DFT results

crystal; space group; case; method; remark; result; measured
SbSO₄Cl; #9; element: Sb; r2SCAN meta-GGA; -; "difference between the highest and lowest ¹²¹Sb site isomer shifts 0.00 mm/s; ¹²¹Sb quadrupole coupling constant 16.05 mm/s"; -
copper zinc tin selenide; #25; temperature: 600; scattering in proportion to the density of states in r²SCAN with spin-orbit coupling; -; S (undoped, T = 600 K, τ⁻¹ ∝ DOS) -83 uV/K; -
B2 PdCu; Pm-3m; +2% uniaxial strain along [110], other dimensions held; GGA-PBEsol; -; "wavenumber of the lowest-lying optical phonon at the Brillouin zone centre (negative if imaginary) 204.3 cm^-1; λep 0.122; electron mean free path at 300 K 26.35 nm"; -
NbBiSe₂; #187; wavelength: 633, thickness: 10; r²SCAN+rVV10, from the optical spectrum; -; plasma frequency of the conduction electrons 4.83 eV; -
WBeN₂(101̄2) surface; #186; -; r2SCAN meta-GGA; may be polar; surface energy γ 2.96 J/m²; -
ordered Ga₀.₇₅Al₀.₂₅S; #11; -; r2SCAN meta-GGA; -; volume per atom 22.6 Å³ per atom; -
ZrIBr; #164; -; r²SCAN+rVV10; -; volume per atom 27.8 Å³ per atom; -
Co; Fm-3m; -; GGA-PBEsol; -; "mean density of states in a window of roughly ±0.4 eV centred on EF 1.134 states/eV per atom; degree of spin polarisation around EF -62.37 %; largest on-site spin moment 1.631 μ_B"; Co (cubic close-packed (fcc), nanocrystalline, Fm-3m): ordered moment 1.8 μB (film, 21.6 nm, for Co, 300 K, SQUID magnetometry)